Bi25GaO39 (space group P1, #1), Si-on-Ga substitution
functional: HSE06
charge-state transition level (+1/-1) referenced to the VBM: 3.16 eV
charge-state transition level (+1/-1) under the CBM: 0.26 eV

Nb2TiTa5 (space group Imm2, #44)
functional: MACE-MPA-0 (machine-learned potential)
remark: without LO-TO splitting
ω_max(Γ): 195 cm-1

RaEuSi4N7 (space group P63mc, #186)
functional: r2SCAN
depth of the opposite-spin VBM below the overall VBM: 0.16 eV
width of the fully spin-polarized energy window above the CBM: 2.88 eV

Y3SbO7 (space group Cmcm, #63), (001) face, Y2O3 termination above 2 O, from the bulk band edges
functional: HSE06
surface electron affinity (EA): 0.60 eV

Cu2MgSiSe2S2 (space group Fmm2, #42)
functional: HSE06
high-frequency relative permittivity: 5.93
refractive index n: 2.44
optical anisotropy Δn: 0.105
reflectance R (hν < Eg): 0.175
high-frequency polarizability α∞: 23.9 Å³ per formula unit

Sr3Pt2Si4 (space group C2/m, #12)
functional: r2SCAN
rigidity modulus: 44.3 GPa
E-modulus: 112 GPa
Poisson's ratio: 0.26
crystal density: 6.07 g/cm^3
B: 74.7 GPa
universal anisotropic index: 0.52

Sn6SiO8 (space group F-43m, #216)
functional: r²SCAN+rVV10
mean atomic volume: 18.1 A^3/atom
measured: Sn6SiO8 (P63mc): volume 18.77 Å³/atom (diffraction)

Hg2Cd3SeS4 (space group I-4m2, #119), H interstitial
functional: a hydrogen-like model (on r²SCAN+rVV10's band mass)
remark: a hydrogen-like estimate
depth ΔE of the deepest defect level from the closer of Ec and Ev: 0.01 eV
donor energy level below the bottom of the conduction band: 0.01 eV

LiDyS2 (space group R-3m), holes
functional: HSE06
Seebeck coefficient at 600 K and a carrier concentration of 1e+18 cm⁻³: 647 uV/K
Seebeck coefficient at 600 K and a carrier concentration of 1e+19 cm⁻³: 449 uV/K
Seebeck coefficient at 600 K and a carrier concentration of 1e+20 cm⁻³: 254 uV/K
Seebeck coefficient at 600 K and a carrier concentration of 1e+21 cm⁻³: 106 uV/K

Na2W4O13 (space group C2/m), holes
functional: HSE06 with spin–orbit coupling
maximum S²σ/τ at 300 K: 10 ×10¹⁰ W/(m K² s)
maximum S²σ/τ at 600 K: 20 ×10¹⁰ W/(m K² s)
maximum S²σ/τ at 900 K: 28 ×10¹⁰ W/(m K² s)

TiRh4Al3 (space group P4/mmm)
functional: r2SCAN
volume-normalized absorption cross section of a small nanosphere in water (400–700 nm): 9.3 μm²/μm³
volume-normalized absorption cross section of a small nanosphere in water (700–1350 nm): 7.5 μm²/μm³

SrEuSi (space group Pnma, #62)
functional: r2SCAN
energy above the hull (EAH): 0.0 meV/atom
atomization energy per atom: 3.39 eV per atom
crystal density: 4.70 g/cm^3

Y2Al2GeSi (space group Amm2, #38)
functional: r2SCAN
reflectance dip wavelength: 550 nm
minimum reflectance of the dip: 51 %

Tl2Ce2TiS6 (space group C2/m)
functional: r²SCAN+rVV10
ΔEf: -1.56 eV per atom

CaMg3GeN4 (space group Cm, #8), Co-on-Mg substitution, Wyckoff 2a, (x, y, z) = (0.34, 0, 0.54), μi fixed by the compound's decomposition products
functional: r²SCAN with HSE06 band edges
remark: further charges may be stable
charge-state +1 formation energy (EF at the VB maximum): -0.09 eV
charge-state 0 formation energy (EF at the VB maximum): 1.11 eV

Yb2FeS4 (space group I41/amd), Cu substituting for Fe, 1 in 4
functional: PBEsol
largest single-site spin moment (m_max): 3.255 μ_B

Na3CmI6 (space group C2, #5)
functional: r²SCAN+rVV10
energy above the hull (EAH): 11 meV/atom
atomization energy per atom: 3.11 eV per atom
crystal density: 4.71 g/cm^3
M_tot: 7 μB per formula unit
formation energy per atom including spin-orbit coupling: -1.464 eV per atom

MoMnFe4 (space group F-43m, #216)
functional: r2SCAN
real relative permittivity (n² − k²) at 633 nm: 2.4
imaginary permittivity ε″ at 633 nm: 36

cubic zirconium oxide
functional: rVV10
remark: without LO-TO splitting
ω_max(Γ): 549 cm-1
measured: ZrO2 (monoclinic, P21/c): highest zone-centre phonon 753 cm⁻¹ (powder, Raman spectroscopy)

TiNi4Pt7 (space group P-1, #2)
functional: r2SCAN
average Ti Bader charge: 1.66 e
average Ni Bader charge: 0.37 e
average Pt Bader charge: -0.45 e

Y2Fe2Si2C (space group C2/m, #12), (100) face, half a layer of Y termination above Si
functional: r2SCAN
work function φ: 3.51 eV

TiTa2Se4S2 (space group P3m1, #156)
functional: r²SCAN+rVV10
N(EF) including spin-orbit coupling: 0.47 per eV per atom

La2ZrS5 (space group Pnma)
functional: r²SCAN0
theoretical smallest direct gap: 2.77 eV

La5AuSe8 (space group I-4, #82)
functional: r²SCAN+rVV10 shifted to the HSE06 gap
refractive index in the long-wavelength limit: 2.97
high-frequency relative permittivity: 8.84
optical constant n at 589 nm: 3.79
long-wavelength birefringence: 0.143
optical anisotropy Δn (589 nm): 0.605
photon energy hν at the 1 per micron onset of direct absorption: 2.11 eV